Simulation summary

With r2SCAN+rVV10, we obtain for Na2CaSi4 in R-3m a volume of 24 Å³/atom.

With r2SCAN, we obtain for Ba3Pd2Ga4 in P-6m2 a volume of 28 Å³/atom.

Calculations on Mn2Ni3Ga in P-3m1 with r2SCAN yield a volume of 12 Å³/atom.

With SG4, we obtain for LuPt2Al2 in P4/nmm (under uniaxial strain of +1% in the [110] direction) a volume of 18 Å³/atom.

Calculations on Cs3K2AgSb2 in R-3m with HSE06 yield a volume of 43 Å³/atom.

With r2SCAN, we obtain for MgHfNi2 in P4/mmm a volume of 15 Å³/atom.

With r2SCAN, we obtain for NbVFe2Sb2 in Pm a volume of 17 Å³/atom.

With r2SCAN, we obtain for BaSrZnLaTe4 in P2/m a volume of 36 Å³/atom.

Calculations on Ga2AlN3 in P3m1 ((0001) biaxial strain, ε = +2%) with PET-OMat-S (machine-learned potential) yield a volume of 12 Å³/atom.

With r2SCAN+rVV10, we obtain for PtPdSe4 in P2_1/c a volume of 22 Å³/atom.

With PBEsol, we obtain for Sc2Cu6Ge in C2/m (+3% uniaxial strain along [100]) a volume of 14 Å³/atom.

With PBEsol, we obtain for Ca2TaZrO6 in R3 a volume of 13 Å³/atom.

With r2SCAN+D4, we obtain for AlGa3O4 in C2 a volume of 13 Å³/atom.

Calculations on Ti4N3O in Cmmm with MACE-MPA-0 (machine-learned potential) yield a volume of 10 Å³/atom.

With MACE-MPA-0 (machine-learned potential), we obtain for Sn2CdS3 in I4/mmm (I4mm order) a volume of 24 Å³/atom.

Calculations on TiRuIr2 in P4/mmm with r2SCAN yield a volume of 14 Å³/atom.

Calculations on Ni5PbAs in P4/mmm with PBEsol yield a volume of 13 Å³/atom.

Calculations on KAg2PS4 in I-42m with HSE06+D3 yield a volume of 22 Å³/atom. Experiment gives it a volume of 22.56 Å³/atom (diffraction).

With r2SCAN, we obtain for HoPtGa in Pnma a volume of 19 Å³/atom.

With PBEsol, we obtain for Cd2GeSiAs4 in I-42m a volume of 24 Å³/atom.

Calculations on Nb4Mo3Ir in Pmmm with MACE-MPA-0 (machine-learned potential) yield a volume of 17 Å³/atom.

With HSE06, we obtain for Ti2VO5 in Cc a volume of 11 Å³/atom.

Calculations on Sb2PTe3 in Cm (+1% uniaxial strain along [001]) with rVV10 (remark: doubtful: the cells may differ in a second way, such as a distortion that only some of them made, so their differences needn't come from the stated change) yield a volume of 32 Å³/atom.

Calculations on V4Ga2C in Fd-3m with r2SCAN yield a volume of 12 Å³/atom.